Task: estimate the TM result for LaCdGa2Al4 [P4/mmm, #123].
Answer: density of states within about 0.2 eV of the Fermi energy 0.353 states/eV per atom

Q: What does r²SCAN give for orthorhombic Bi4Ti3O12 [Aea2, #41]?
A: The percent change in lattice parameter a per 1% change in volume is 0.22, the Δb/b (%) per 1% ΔV/V is 0.40 and the per cent change in c-axis length for a unit-cell volume change of 1 per cent is 0.38.

Q: What does HSE06+D3(BJ) give for TaW3S4Se4 [Cm, #8]?
A: The density of states within about 0.4 eV of the Fermi energy is 0.188 states/eV per atom.

Task: estimate the SOGGA result for LaAg3Sb2 [P-3m1, #164] (remark: without LO-TO splitting).
Answer: highest Γ-point phonon frequency 157 1/cm

Task: estimate the r2SCAN+U result for La4MgMo2O12 [C2/m].
Answer: net magnetic moment μ 0.00 μ_B/atom

Task: estimate the r²SCAN result for SbTe5 [P2/m] (+2% biaxial strain in the (001) plane).
Answer: frequency of the lowest Γ-point optical mode (negative values denote imaginary frequencies) -55.22 1/cm

Q: What does derived from AMSET without the carriers' screening of phonons (r2SCAN's bands fitted to HSE06's, with spin-orbit coupling), and from the phonons' Boltzmann equation (r2SCAN+U) give for Cu2Mg3(AsO4)4 [P1, #1]?
A: The dimensionless figure of merit at 900 K, optimised over electron concentration, with the phonon thermal conductivity scaled from 300 K is 0.0369.

Q: What does r2SCAN+rVV10 with HSE06 band edges give for HfO2(10-1) (P21/c) covered by Nb2Se3(10-1) (P21/m) (remark: this method failed a lab check: a barrier's change between two metals on one substrate)?
A: The n-SBH is 2.43 eV and the p-SBH is 3.24 eV.

Q: What does HSE06 give for Na2NpGeO6 [P42/m, #84]?
A: The highest Np on-site moment magnitude within atom-centered spheres is 0.84 μ_B.

Task: estimate the HSE06+BSE result for α-V2O5 (-0.5% equibiaxial strain in (001)).
Answer: EB of the lowest-lying direct exciton 1.220 eV and first bright exciton energy EX 2.983 eV

Q: What does r2SCAN shifted to the HSE06 gap give for RhPuF6 [R-3]?
A: The long-wavelength refractive index is 1.80, the electronic dielectric constant is 3.24, the 589 nm refractive index is 1.97, the static electronic birefringence is 0.155, the birefringence at a wavelength of 589 nm is 0.295 and the energy at which direct absorption first reaches 1 per micrometre is 2.54 eV.

Task: estimate the r²SCAN result for ordered FeAs0.5P1.5 [Pm, #6].
Answer: max. thickness-shear k² 0.0 %, maximum clamped-film piezoelectric constant e31,f 0.09 C/m2 and energy-harvesting figure of merit FOM_max 0.03 GPa

When MgSiO3 (enstatite, orthorhombic pyroxene) is measured, the shear modulus is 75.7 GPa (298 K, isotropic average). When MgSiO3 (phase not stated) is measured, the Young's modulus is 90 GPa (ceramic).
Task: estimate the r²SCAN result for MgSiO3 post-perovskite [Cmcm].
Answer: modulus of rigidity (G) 130 GPa and Young's modulus 326 GPa

Task: estimate the HSE06 result for CaPtGe [Pnma, #62].
Answer: calculated Eg 0.00 eV

Q: What does r²SCAN give for MgInGaF6 [P312, #149]?
A: The static relative permittivity is 12.1.

Task: estimate the SG4 result for Fr2WOCl5 [I4mm, #107] (+2% equibiaxial strain in (001)) (remark: doubtful: the average over energy may be far from the value at the Fermi level itself, and can even change the other way).
Answer: density of states within about 0.2 eV of the Fermi energy 0.535 states/eV per atom

Task: estimate the r2SCAN with HSE06 band edges result for Be on Si's site in Cu2BeSiSe4 [I-42m] (remark: further charges may be stable).
Answer: no. of unpaired electrons for defect charge 0 0.00, no. of unpaired electrons for defect charge -1 1 and no. of unpaired electrons for defect charge -2 0.00

Q: What does the RPA on the volume (on r2SCAN's orbitals) give for Hg7In [Fm-3m, #225]?
A: The RPA equilibrium volume is 26.46 Å³/atom.

Q: What does r²SCAN give for Hf2CBi [P63/mmc]?
A: The hafnium electric field gradient (Vzz) is 8.58 ×10²¹ V/m², the ηQ(Hf) is 0.00, the magnitude of CQ(Hf) is 699 MHz, the position of the highest-frequency peak in the hafnium NQR spectrum is 150 MHz, the carbon electric field gradient (Vzz) is 0.07 ×10²¹ V/m² and the ηQ(C) is 0.00.

Measurements on unstrained ScVO4 (I41/amd) find an optical gap of 3.49 eV (77 K, lowest band of the luminescence excitation spectrum).
Q: What does optB88-vdW give for scheelite ScVO4 (+1% equibiaxial strain in (110))?
A: The calculated Eg^dir is 2.325 eV.

Q: What does r²SCAN give for CaRuIrGe2 [I-4m2, #119]?
A: The bulk elastic modulus is 123 GPa.

Task: estimate the SOGGA11 result for CH3Cl [P21/c, #14] (remark: doubtful).
Answer: harmonic average of the effective mass of holes over crystal directions 4.349 m_e

Task: estimate the r2SCAN+rVV10 result for GaAl2P3 [P3m1, #156] (temperature: 300).
Answer: κph ∥ c (300 K, BTE, r2SCAN) 37.64 W/m·K and κL enhancement of the isotopically pure crystal over natural abundance at 300 K in r2SCAN with van der Waals interactions 2.35 %

Task: estimate the r²SCAN result for Cm6HfO12 [R-3, #148].
Answer: average phonon frequency of Cm 110 1/cm, Hf-projected ⟨ωph⟩ 150 1/cm and O-projected ⟨ωph⟩ 354 1/cm